First-principles data

With DFT-PBEsol, we obtain for HfIn in Cmcm a volume per atom of 21.4 Å³/atom. Calculations on Ru4AuAl5 in P4/mmm with DFT (r2SCAN) yield a volume per atom of 13.7 Å³/atom. Calculations on ZrBi2H in R3m with optB86b-vdW yield a volume per atom of 22.3 Å³/atom. Calculations on SbSBr in Pnma with r2SCAN+rVV10 yield a volume per atom of 26.8 Å³/atom. Measurements on it find a volume of 26.18 Å³/atom (diffraction). Calculations on TiNb4 in C2/m with PET-OMAD-S (machine-learned potential) yield a volume per atom of 17.3 Å³/atom. With DFT (r2SCAN), we obtain for Hf3TaV8 in P3m1 a volume per atom of 16.0 Å³/atom. With PET-OMAD-S (machine-learned potential), we obtain for InSnCu2 in P-3m1 (4/4 SL) a volume per atom of 18.2 Å³/atom. Calculations on NiIr3Ge4 in Pm with DFT (r2SCAN) yield a volume per atom of 15.1 Å³/atom. With DFT (r2SCAN), we obtain for BiSc5Se4 in Immm a volume per atom of 21.7 Å³/atom. Calculations on siderite (iron carbonate) with DFT-PBEsol yield a volume per atom of 9.4 Å³/atom. As measured, FeCO3 (R-3c) has a volume of 9.75 Å³/atom (diffraction). With optB88-vdW, we obtain for L12 Pt3Ag in Pm-3m a volume per atom of 16.2 Å³/atom. In experiments on Pt3Ag (Pm-3m), the volume is 14.83 Å³/atom (diffraction). Calculations on BaLaGa2Ge2 in P-3m1 with DFT (r2SCAN) yield a volume per atom of 25.7 Å³/atom. With HSE03, we obtain for MgMnNi4Au2N2 in I4/mmm (-1% biaxial strain in the (100) plane) (remark: not the ground state; doubtful) a volume per atom of 12.0 Å³/atom. With r2SCAN+rVV10, we obtain for Cd2GeSiAs4 in I-4 a volume per atom of 24.3 Å³/atom. With DFT (r2SCAN), we obtain for a random alloy of CrxNi1−xB (x = 0.5) in Cmcm a volume per atom of 8.2 Å³/atom. With r2SCAN+rVV10, we obtain for Li2SmHoTe4 in P2/m a volume per atom of 28.7 Å³/atom.